DFT results

compound, symmetry, case, functional, result, experimental value
AlV3O6, C2, -, r2SCAN+U, minimum aluminum–oxygen bond distance d_min 1.79 angstrom; minimum vanadium–oxygen bond distance d_min 1.89 angstrom, -
triclinic Ga7InO12, #2, "tin replacing indium (SnIn), in the growth that favours it most", r2SCAN with HSE06 band edges, defect formation energy at the valence band maximum (q = +1) -3.12 eV; defect formation energy at the valence band maximum (q = 0) 0.79 eV, -
orthorhombic Fe5Ni7Pt4, #47, -, DFT-r2SCAN, mean density of states in a window of roughly ±0.4 eV centred on E_F 0.635 states/eV per atom; degree of spin polarisation around E_F -58.89 %; Hill-averaged shear modulus G_H 94.23 GPa; polycrystalline Young's modulus (Hill) 245.9 GPa; largest atomic spin magnetic moment 3.372 Bohr magnetons; polycrystalline Poisson's ratio ν (Hill average) 0.305, -
orthorhombic Al4Ca2IrPt3, #21, "tin replacing aluminum (SnAl) (site 1 of 3), 1 in 12", DFT-r2SCAN, substitution energy 0.90 eV, -
cubic Al20LaTi2, #227, -, DFT (LDA), volume per atom 16.6 Å^3/atom, "volume 17.52 Å³/atom (298 K, diffraction)"
monoclinic AuBaTe3Y, #11, -, r2SCAN+rVV10, energy above the hull (EAH) 18 meV/atom; cohesive energy 4.42 eV per atom; density 6.81 g/cm3; formation energy E_f calculated with spin–orbit coupling (SOC) -1.424 eV per atom, -
trigonal As4Ga3In, #156, -, HSE12, calculated E_g^dir 1.067 eV, "In0.25Ga0.75As (alloy, F-43m): band gap 1.18 eV (film, strained on GaAs, optical measurement)"
trigonal Al2Ba3O9Zr, #164, -, MACE-MPA-0 (machine-learned potential), volume per atom 13.3 Å^3/atom, -